Simulation summary

rock-salt ScSb (Fm-3m); PBEsol + spin-orbit coupling; electron phonon coupling lambda 0.12; three lowest branches share of lambda 38 %; superconducting temperature 0.00 K; superconducting temperature anisotropic 0.00 K; Sommerfeld coefficient with phonon enhancement 0.98 mJ/(K² mol of formula units); states of both spins at Fermi level 0.19 per eV per atom
HfTiN2 (R-3m); PBEsol + spin-orbit coupling; electron phonon coupling lambda 0.69; three lowest branches share of lambda 29 %; superconducting temperature 7.8 K; superconducting temperature anisotropic 8.5 K; superconducting temperature by McMillan's formula 8.8 K; superconducting temperature by Allen and Dynes formula 9.1 K
FePt5 (Cmmm); PBEsol; electron phonon coupling lambda (carriers by spin, minority) 0.38; transport electron phonon coupling (carriers by spin, minority) 0.42
iridium ditelluride (IrTe2) (P-3m1); PBEsol + spin-orbit coupling; electron phonon coupling lambda 0.69; three lowest branches share of lambda 62 %; superconducting temperature 2.9 K; superconducting temperature anisotropic 2.9 K; superconducting temperature by McMillan's formula 3.2 K; superconducting temperature by Allen and Dynes formula 3.3 K
C15 YIr2 (Fd-3m); PBEsol + spin-orbit coupling; electron phonon coupling lambda 0.70; three lowest branches share of lambda 18 %; superconducting temperature 3.6 K; superconducting temperature anisotropic 4.4 K; superconducting temperature by McMillan's formula 3.9 K; superconducting temperature by Allen and Dynes formula 4.0 K [expt.: superconducting temperature = 2.18 K]
Fe2AlB2 MAB phase; PBEsol; electron phonon coupling lambda (carriers by spin, minority) 0.84; transport electron phonon coupling (carriers by spin, minority) 0.95
ZrTi4N6 (Cmcm); PBEsol; electron phonon coupling lambda 0.79; three lowest branches share of lambda 17 %; superconducting temperature 13 K; superconducting temperature anisotropic 15 K; superconducting temperature by McMillan's formula 14 K; superconducting temperature by Allen and Dynes formula 15 K
LaMgPt4 (F-43m); PBEsol + spin-orbit coupling; electron phonon coupling lambda 0.53; three lowest branches share of lambda 49 %; superconducting temperature 0.75 K; superconducting temperature anisotropic 0.83 K; superconducting temperature by McMillan's formula 0.86 K; superconducting temperature by Allen and Dynes formula 0.87 K
Zr2CN (R-3m); r2SCAN; electron phonon coupling lambda 0.49; three lowest branches share of lambda 21 %; superconducting temperature 2.4 K; superconducting temperature anisotropic 2.5 K; superconducting temperature by McMillan's formula 2.8 K; superconducting temperature by Allen and Dynes formula 2.8 K
Hf2V3Co (R-3m); PBEsol + spin-orbit coupling; electron phonon coupling lambda 0.28; three lowest branches share of lambda 22 %; superconducting temperature 0.00 K; superconducting temperature anisotropic 0.00 K; Sommerfeld coefficient with phonon enhancement 12 mJ/(K² mol of formula units); states of both spins at Fermi level 0.64 per eV per atom
ThPd2Si2 (I4/mmm); PBEsol + spin-orbit coupling; electron phonon coupling lambda 0.37; three lowest branches share of lambda 31 %; superconducting temperature 0.14 K; superconducting temperature anisotropic 0.23 K; superconducting temperature by McMillan's formula 0.16 K; superconducting temperature by Allen and Dynes formula 0.16 K
NbSn2 (Fddd); r2SCAN; electron phonon coupling lambda 1.37; three lowest branches share of lambda 67 %; superconducting temperature 6.5 K; superconducting temperature anisotropic 7.1 K; superconducting temperature by McMillan's formula 6.5 K; superconducting temperature by Allen and Dynes formula 7.2 K [expt.: superconducting temperature = 2.6 K]
Cr2TiS4 (C2/m); PBEsol; electron phonon coupling lambda (carriers by spin, minority) 0.30; transport electron phonon coupling (carriers by spin, minority) 0.33
CaAg4Zn2 (I4/mmm); r2SCAN; electron phonon coupling lambda 0.39; three lowest branches share of lambda 31 %; superconducting temperature 0.13 K; superconducting temperature anisotropic 0.15 K; superconducting temperature by McMillan's formula 0.16 K; superconducting temperature by Allen and Dynes formula 0.16 K
iridium (Ir) (P6_3/mmc); PBEsol + spin-orbit coupling; electron phonon coupling lambda 0.46; three lowest branches share of lambda 29 %; superconducting temperature 0.87 K; superconducting temperature anisotropic 0.93 K; superconducting temperature by McMillan's formula 0.96 K; superconducting temperature by Allen and Dynes formula 0.97 K [expt.: Ir (A1, Fm-3m): superconducting temperature = 0.1125 K; Ir (Fm-3m): electron–phonon coupling constant = 0.34 (by McMillan's formula, inverted McMillan formula from Tc and the Debye temperature)]
TiPd5Ge (P4/mmm); r2SCAN; electron phonon coupling lambda 0.13; three lowest branches share of lambda 22 %; superconducting temperature 0.00 K; superconducting temperature anisotropic 0.00 K; Sommerfeld coefficient with phonon enhancement 5.8 mJ/(K² mol of formula units); states of both spins at Fermi level 0.31 per eV per atom